First-principles data

triclinic BaCa$_2$Si$_3$O$_9$ [P$\bar{1}$] was studied in r²SCAN, where its C$_V$ at 50 K equals 40 J/(mol K), its C$_V$ at 100 K equals 108 J/(mol K), its C$_V$ at 200 K equals 202 J/(mol K), its C$_V$ at 298 K equals 258 J/(mol K), its C$_V$ at 600 K equals 332 J/(mol K) and its C$_V$ at 1000 K equals 357 J/(mol K).
orthorhombic calcium zinc oxide CaZnO$_2$ [Pna2$_1$] was studied in r²SCAN, where its C$_V$ at 50 K equals 14.8 J/(mol K), its C$_V$ at 100 K equals 36.4 J/(mol K), its C$_V$ at 200 K equals 67.2 J/(mol K), its C$_V$ at 298 K equals 81.6 J/(mol K), its C$_V$ at 600 K equals 94.4 J/(mol K) and its C$_V$ at 1000 K equals 98.0 J/(mol K).
Within r2SCAN+U, Co2SiO4 [Fd-3m] is found to have a C$_V$ at 50 K of 9.8 J/(mol K), a C$_V$ at 100 K of 41.3 J/(mol K), a C$_V$ at 200 K of 93.8 J/(mol K), a C$_V$ at 298 K of 123.2 J/(mol K), a C$_V$ at 600 K of 157.5 J/(mol K) and a C$_V$ at 1000 K of 168.0 J/(mol K). Experimentally, Co2SiO4 (olivine, Pnma) has a heat capacity of 133.4 J/(mol K) (single crystal, 298.15 K, adiabatic calorimetry).
Within r2SCAN+rVV10, orthorhombic cesium samarium cadmium selenide CsSmCdSe$_3$ [Cmcm] is found to have a C$_V$ at 50 K of 75.0 J/(mol K), a C$_V$ at 100 K of 119.4 J/(mol K), a C$_V$ at 200 K of 140.4 J/(mol K), a C$_V$ at 298 K of 145.2 J/(mol K), a C$_V$ at 600 K of 148.8 J/(mol K) and a C$_V$ at 1000 K of 149.4 J/(mol K).